Computed values

At the HSE06 level, Li3RhO4 (space group #65) ((010)-plane biaxial strain: -2%) shows a lattice constant a of 5.799 Å, a lattice constant b of 8.083 Å, a lattice constant c of 2.920 Å, a density of 4.554 g/cm³, a mean distance to the nearest neighbour of 1.963 Å and a shortest distance from Li to its first shell of neighbours of 2.023 Å. According to r²SCAN, Si7C (space group #115) (pressure: 15 GPa) has a lattice constant a of 3.516 Å, a lattice constant c of 10.08 Å, a density of 2.781 g/cm³, a mean distance to the nearest neighbour of 2.135 Å, a shortest distance from C to its first shell of neighbours of 1.985 Å and a longest distance from C to its first shell of neighbours of 1.985 Å. At the HSE06 level, PbBiO2I (space group #107) shows a lattice constant a of 4.016 Å, a lattice constant c of 14.01 Å, a density of 8.456 g/cm³ and a mean distance to the nearest neighbour of 2.562 Å. According to r²SCAN, Pb3Te2Br2 (space group #12) ((001)-plane biaxial strain: +1.5%) has a lattice constant a of 15.40 Å, a lattice constant b of 4.648 Å, a density of 6.258 g/cm³, a mean distance to the nearest neighbour of 3.081 Å, a shortest distance from Pb to its first shell of neighbours of 3.050 Å and a longest distance from Pb to its first shell of neighbours of 3.342 Å. According to r²SCAN, Ba2Au3 (space group #166) has a lattice constant a of 4.816 Å, a lattice constant c of 23.95 Å, a density of 8.963 g/cm³ and a mean distance to the nearest neighbour of 3.142 Å. According to HSE06, Cu2InAlS2Se2 (space group #1) (pressure: 6 GPa) has a lattice constant a of 5.431 Å, a lattice constant b of 5.433 Å, a lattice constant c of 6.623 Å, a density of 5.106 g/cm³, a mean distance to the nearest neighbour of 2.289 Å and a shortest distance from Al to its first shell of neighbours of 2.226 Å. At the r²SCAN level, Ca2Cu2Ga (space group #15) shows a lattice constant a of 9.387 Å, a lattice constant b of 5.602 Å, a lattice constant c of 7.957 Å, a density of 4.498 g/cm³, a mean distance to the nearest neighbour of 2.706 Å and a β of the conventional cell of 102.2 °. At the r2SCAN+D3(BJ) level, C4H6N10 (space group P21/c) shows a lattice constant a of 3.500 Å, a lattice constant b of 12.08 Å, a lattice constant c of 8.766 Å, a density of 1.808 g/cm³, a mean distance to the nearest neighbour of 1.173 Å and a β of the conventional cell of 105.8 °. In the lab, C4H6N10 (P21/c) shows a = 3.56, b = 12.128 Å (single crystal, 193 K, single-crystal X-ray diffraction, on the paper's own axes).